Computed values

Nb₂S₂F (C2/m, no. 12), no spin by PBE => calculated band-gap energy 0.0 eV
ScAlO₃ (Cm, no. 8) by SevenNet-l3i5 (machine-learned potential) => cell volume per atom 11 Å³ per atom [measured: ScAlO3 (Pnma): volume 9.30 Å³/atom (293 K, diffraction)]
Lu₂NCl₂ (P-3m1, no. 164) by r2SCAN+rVV10 => D_calc 7.67 g/cm3, signed distance to the hull of all other phases (positive above) -23 meV/atom, E_coh 5.61 eV atom⁻¹, N(E_F) 0.22 per eV per atom
ScTiSiP (Pmmn) by r²SCAN => formation energy -1.2 eV atom⁻¹
Nb2MoSi2 (P4/mbm) by r²SCAN => formation energy -0.6 eV atom⁻¹
Rb4P21I (Cmcm) by HSE06 => calculated band-gap energy 1.9 eV
Li₂ZrO₃ (C2/m, no. 12) by r²SCAN => D_calc 4.11 g/cm3, E_coh 5.82 eV atom⁻¹ [measured: Li2ZrO3 (C2/c): density 4150 kg/m³ (298 K, theoretical density)]
HfZrTi₂Al₂ (P-6m2, no. 187), compare: mixture by BEEF-vdW against the same mixture => reaction energy for formation from competing phases with the BEEF-vdW functional 34 meV/atom
K₂Al₂As₂O₇ (P6₃mc, no. 186) by r2SCAN+rVV10 => calculated band-gap energy 4.9 eV
Ti2Cu2In (P4/mbm) by r²SCAN => cell volume per atom 16 Å³ per atom
LiOH·H₂O (Pm, no. 6) by r2SCAN+rVV10 => formation energy -1.4 eV atom⁻¹ [measured: LiOH(H2O) (C2/m): formation enthalpy -188.77 kcal/mol (single crystal, 298 K)]
fluorite-type NbH₂ (Fm-3m, no. 225) by PBE => mean density of states in a window of roughly ±0.2 eV centred on E_F 0.324 states/eV per atom, average electron speed at the Fermi level 5.525 10⁵ m/s
SrCa₃N₆ (Cm, no. 8) by r²SCAN => magnetic moment per atom 0.0 μB per atom
D022 TaAl₃ by PET-OMAD-S (machine-learned potential) => lowest optical-branch frequency at the BZ center (negative for an imaginary mode) 169.3 cm^-1
marcasite-type OsSb₂, temperature: 300, grain: 50 by r²SCAN => Γ_4ph/Γ_total of heat-carrying phonons at 300 K (r2SCAN, BTE) 6 %, Λ_50 at 300 K (phonon BTE, r2SCAN) 62.3 nm, ratio of polycrystalline to single-crystal lattice thermal conductivity for 50 nm grains at 300 K in r2SCAN 41 %
bulk Janus 2H-MoSSe by PET-MAD-S 1.6+D3(BJ) (machine-learned potential) => mean κ_lat (T = 300 K) 36.81 W/(m K), in-plane (⊥ c) lattice thermal conductivity at 300 K 54.39 W/(m K), c-axis lattice thermal conductivity at 300 K 1.641 W/(m K), orientation-averaged phonon thermal conductivity at 300 K for isotopically pure material 40.56 W/(m K)
ScNi (Pm-3m, no. 221), wavelength: 800, thickness: 10 by PBE => chroma 5, total solar absorptance of a smooth, flat surface 43 %, light transmittance τ_v for a 10-nm-thick layer 39 %, bandwidth of hyperbolic dispersion 0.00 eV
spinel Lu₂CdSe₄, +1.5% biaxial strain in the (110) plane by PBEsol => harmonic mean of the directional hole effective masses 0.269 m₀, E_strain 3.309 meV/atom, average in-plane stress (tensile positive) 1.386 GPa
ScMnBe₄ (P6₃mc, no. 186) by r²SCAN => energy of antiparallel relative to parallel spins with identical cell and atomic positions -79.7 meV per magnetic atom, Δ(E_↑↓ − E_↑↑) per 1% increase in cell volume -7.27 meV per magnetic atom, ferromagnetic moment size normalised to that in the antiparallel configuration 0.99, (V_↑↑ − V_↑↓)/V_↑↓ -1.68 %
TmZnIn (10-12) (P6₃mc, no. 186) by RPBE => H adsorption energy (RPBE) -0.45 eV, N adsorption energy (RPBE) -1.38 eV, ΔE_H* − ΔE_N* (RPBE) 0.93 eV
AgAuH₂S₂ (Cmme, no. 67) by r2SCAN+D4 => D_calc 5.48 g/cm3
β-SnF2 (P212121) by r2SCAN+rVV10 => D_calc 5.10 g/cm3, signed distance to the hull of all other phases (positive above) 8 meV/atom, E_coh 4.18 eV atom⁻¹ [measured: SnF2 (C2/c): density 4.85 g/cm³ (293 K), cohesive energy 3.81 eV per atom (heats of formation)]
MgZnSSe (Pmm2), +1.6% biaxial strain in the (010) plane by PW91 => m_e* 0.17 m₀
L12 TiPd3 (Pm-3m), +0.8% uniaxial strain along [001] by PBEsol => bulk resistivity at room temperature 12 μΩ·cm
RhI₃ (C2/m, no. 12) by r2SCAN+rVV10 => cell volume per atom 33 Å³ per atom
LiV3O6 (Pnnm), double counting: following, kelvin: 600 by PBEsol+DMFT at 600 K, paramagnetic (remark: probably too wide) => E_g (DMFT, paramagnetic) 0.2 eV
MgNi₂As₂ (I4/mmm, no. 139) by r²SCAN => D_calc 6.30 g/cm3, E_coh 3.65 eV atom⁻¹, N(E_F) 0.43 per eV per atom
Ba₂TiPbO₆ (Fm-3m, no. 225) by PBEsol => VRH Poisson's ratio 0.254, polycrystalline longitudinal elastic wave velocity v_l 5.956 km/s, transverse acoustic velocity v_T in polycrystalline form 3.420 km/s, elastic Debye temperature θ_D 468.4 K
Rb₂Ca(TeO₃)₂ (R-3m, no. 166) by DD-r2SCANH with spin-orbit coupling => calculated band-gap energy 6.5 eV
WGeV (I4mm, no. 107) by r²SCAN => elastic Debye temperature θ_D 357.5 K
2H-LiNbS₂ by r²SCAN => magnetic moment per atom 0.0 μB per atom
ZrOSe (P4/nmm, no. 129) by r2SCAN+rVV10 => D_calc 6.06 g/cm3, E_coh 6.52 eV atom⁻¹